Calculated properties

PET-OMAD-S (machine-learned potential) run on rutile-type ruthenium oxide finished: arithmetic mean of the Voigt and Reuss shear moduli = 91.85 GPa, E_VRH = 246.9 GPa, second-order elastic constant C11 = 289.8 GPa, second-order elastic constant C12 = 249.8 GPa, second-order elastic constant C13 = 194.8 GPa, second-order elastic constant C33 = 575.2 GPa
PBEsol run on diamond cubic silicon (Fd-3m), at 2 GPa finished: arithmetic mean of the Voigt and Reuss shear moduli = 62.16 GPa, E_VRH = 155.0 GPa, second-order elastic constant C11 = 165.1 GPa, second-order elastic constant C12 = 70.81 GPa, second-order elastic constant C44 = 74.81 GPa [experiment: Si (Fd-3m) at ambient pressure: shear modulus = 66.5 GPa, Young's modulus = 170 GPa, C11 = 165.8 GPa (single crystal, 300 K), C12 = 64 GPa (single crystal, 300 K), C44 = 80.36 GPa]
PET-OMAD-S (machine-learned potential) run on Au4Al3Ga5 (P-43m) finished: arithmetic mean of the Voigt and Reuss shear moduli = 17.39 GPa, E_VRH = 49.07 GPa, ω_max(Γ) of the simulation cell = 257.1 1/cm, formation energy referenced to the Fm-3m phases of AuGa2 and AuAl2 = 1.931 meV/atom, Voigt-Reuss-Hill Poisson ratio ν_VRH = 0.411, longitudinal wave velocity of the polycrystalline aggregate = 3.538 km s⁻¹
PBEsol run on akimotoite (MgSiO3) (R-3) finished: arithmetic mean of the Voigt and Reuss shear moduli = 125.8 GPa, E_VRH = 312.5 GPa, second-order elastic constant C11 = 438.4 GPa, second-order elastic constant C12 = 147.2 GPa, second-order elastic constant C13 = 80.21 GPa, second-order elastic constant C33 = 352.1 GPa [experiment: shear modulus = 132 GPa (ilmenite structure, 298 K, isotropic average), C11 = 472 GPa (ilmenite structure, 298 K), C12 = 153 GPa (single crystal, Brillouin spectroscopy at room conditions), C13 = 70 GPa (ilmenite, single crystal), C33 = 368 GPa (single crystal, Brillouin spectroscopy at room conditions); MgSiO3 (phase not stated): Young's modulus = 90 GPa (ceramic)]